At the r2SCAN+rVV10 with HSE06 band edges level, an interstitial hydrogen atom (H(i)) in Cs2Rb3Br5 in #12 (at the defect's most favorable μ limit) shows an E_form at the VBM (q = +1) of -0.63 eV, an E_form at the VBM (q = 0) of 2.81 eV and an E_form at the VBM (q = -1) of 5.77 eV.
According to r2SCAN with HSE06 band edges, a barium monovacancy (V(Ba)) in Ba2TiSnO6 in #225 (at the defect's most favorable μ limit) has an E_form at the VBM (q = +2) of 3.50 eV, an E_form at the VBM (q = 0) of 4.86 eV, an E_form at the VBM (q = -1) of 5.06 eV and an E_form at the VBM (q = -2) of 5.75 eV.
At the r2SCAN with HSE06 band edges level, a tungsten monovacancy (V(W)) in Sr2MgWO6 (strontium magnesium tungstate) in #87 shows a (+4/+3) charge transition level below the CBM of 4.05 eV, a (+3/+2) charge transition level above the VBM of 1.36 eV, a (+3/+2) charge transition level below the CBM of 3.10 eV, a (+2/+1) charge transition level above the VBM of 1.98 eV and a (+2/+1) charge transition level below the CBM of 2.48 eV.
At the r2SCAN+rVV10 level, LaSbSe in #129 shows a bare Drude plasma energy of 4.72 eV, a smallest principal value of unscreened ħω_p of 0.33 eV, a solar absorptance at zero transmittance of 50 % and an average interband contribution to Im(ε) in the 800–2500 nm range of 6.2.
At the r2SCAN+rVV10 level, In6I5Br in C2/m shows an E above hull of 63 meV atom⁻¹, an E_coh per atom of 2.55 eV per atom, a density ρ of 5.10 g/cm³ and a SOC-corrected formation energy of -0.480 eV per atom.
At the DFT (r2SCAN) level, Mn3IrSi in #198 shows a modulus of rigidity (G) of 80 GPa and a Young's modulus E of 203 GPa.
At the r2SCAN+rVV10 level, Rb2TiI4Br2 in #12 shows an electron effective mass m_n* (density of states) of 5.5 m_e, an effective density of states for electrons at T = 300 K of 3.2e+20 cm^-3, an energy difference between the first and second conduction bands of 0.07 eV, a hole effective mass of 1.4 m_e, a density-of-states mass m_d* for holes of 3.3 m_e and a 300 K effective density of valence-band states N_V of 1.5e+20 cm^-3.
At the r2SCAN, from the optical spectrum level, KBa3Ca12Nb16O48 in #202 (wavelength: 633, thickness: 10) shows a Drude plasma energy ħω_p of 4.01 eV.
According to DFT (r2SCAN), TiV2W in #123 has a Ti-site V_zz of 0.42 ×10²¹ V/m², an asymmetry parameter η of the Ti EFG tensor of 0.00, a Ti NQCC (absolute value) of 2.53 MHz, a highest nuclear quadrupole resonance frequency of titanium of 0.542 MHz, a V-site V_zz of -3.31 ×10²¹ V/m² and an asymmetry parameter η of the V EFG tensor of 0.88.
At the DFT (r2SCAN) level, a (100) slab of YNiIn2 in #63 (YNiIn2 termination above YNiIn2) shows an outward displacement of the outermost Y atoms relative to the slab centre of -0.12 Å, an outward displacement of the outermost Ni atoms relative to the slab centre of -0.13 Å and an outward displacement of the outermost In atoms relative to the slab centre of 0.14 Å.
According to DFT (r2SCAN), the (0001) surface of C14 Laves phase TiFe2 in P63/mmc (ending in Ti over Fe) has a work function of 4.09 eV.
According to r2SCAN+rVV10, Ag2BeBr4 in I-42m has an effective mass of electrons of 0.32 m_e.
According to DFT (r2SCAN), NaGe3P3 in #26 has an atomic volume of 22.8 Å^3/atom. Experimentally, it has a volume of 22.51 Å³/atom (93 K, diffraction).
At the DFT (r2SCAN) level, SrRh2B2 in #139 shows an ε′(633 nm) of 4.4 and an ε″(633 nm) of 12.
At the DFT (PBEsol) level, Cd3Zn5S6Se2 in #156 (remark: doubtful) shows a mean high-frequency relative permittivity of 6.673 and a mean long-wavelength refractive index of 2.583.
According to r2SCAN + spin-orbit coupling, Ruddlesden–Popper Ba3Sn2O7 has a magnitude of the valence-band spin splitting of 0.00 meV, a spin-splitting coefficient α_VB of 0.00 eV Å, a spin splitting Δ_CB of 0.00 meV and a coefficient α of the linear-in-k spin splitting in the conduction band of 0.00 eV Å.
According to r2SCAN+rVV10, rutile ruthenium oxide has a theoretical bandgap energy of 0.00 eV. Experiment gives it a band gap of 0 eV (rutile, metallic, no gap).
According to r2SCAN + spin-orbit coupling, Ni8Zn2In in #12 has a spin magnetization of 0.23 T.
At the DFT (r2SCAN) level, Ru3CdSiGe in I4/mmm shows an elastic stiffness c33 of 278.5 GPa, an elastic stiffness c44 of 60.41 GPa, a Poisson's ratio from the Hill-averaged bulk and shear moduli of 0.331, a longitudinal acoustic velocity (polycrystalline average) of 5.474 km s⁻¹, a shear sound speed (polycrystalline) of 2.751 km s⁻¹ and a Debye temperature from elastic wave velocities of 379.9 K.
According to HSE06 + spin-orbit coupling, holes in wurtzite GaSb in P63mc has a (S²σ/τ)_max at T = 300 K subject to abs(S) ≥ 100 μV/K of 2.1 ×10¹⁰ W/(m K² s).
At the r2SCAN with HSE06 band edges level, W/α-Ga2O3(11-20) (remark: this method failed its lab check) shows an n-type SBH of 0.41 eV and a p-type SBH of 4.22 eV. In experiments on W on Ga2O3 (β), the Schottky barrier for electrons is 0.91 eV (n-type, doping 5-8E18 per cm3, e-beam evaporated contact, ideality factor 1.40, I-V).
According to r2SCAN with HSE06 band edges, fluorine incorporated on the oxygen sublattice (F(O)) in monoclinic Bi2Te2O5(TeO3)2 (4e Wyckoff site, (x, y, z) = (0.06, 0.65, 0.34)) has a (+1/−1) charge transition level above the VBM of 2.70 eV and a (+1/−1) charge transition level below the CBM of 1.37 eV.
According to DFT (r2SCAN), a neutral mercury monovacancy (V(Hg)) in SrHgPb in #186 (μ_Hg at the Hg-rich limit) has an energy of formation with atoms fixed at their unrelaxed positions of 0.89 eV.
According to WC, CdZnSeTe in #160 has an atomic volume of 27.9 Å^3/atom.
At the DFT (r2SCAN) level, HfNi2B2 in #139 shows an avg. Bader charge (Hf) of 1.88 e, an avg. Bader charge (Ni) of -0.22 e and an avg. Bader charge (B) of -0.72 e.
According to r2SCAN+rVV10, amorphous Sb19Te65S16 (remark: a learned potential made the glass) has a density ρ of 5.434 g/cm³, an elastic modulus of 19.953 GPa, a mean number of nearest neighbours of 2.374, a mean bond distance of 2.760 Å and a per-atom formation energy of 0.012 eV per atom.
According to r2SCAN+rVV10, CH4Co2O7P2 in #15 has a theoretical bandgap energy of 1.55 eV.
At the DFT (r2SCAN) level, Pd6Sb2P in P-62m shows a C11 of 191 GPa, a C12 of 143 GPa, a C13 of 122 GPa, a C33 of 136 GPa and a C44 of 6.4 GPa.
At the DFT (r2SCAN) level, GdAu2 in I4/mmm shows an ε′(633 nm) of 1.2 and an ε″(633 nm) of 15.
According to PET-MAD-S 1.6 (machine-learned potential), ZrCu2Hg in #225 (in the ZrCu2Zn lattice) has a lowest zone-centre optic mode frequency (negative when imaginary) of 160.4 cm-1.
According to r2SCAN+U, Rb2CoPdO4 in #38 has a Curie–Weiss θ of -30 K.
According to r2SCAN+U+rVV10, MgCo5MnO12 in #1 has a B_0 of 97 GPa.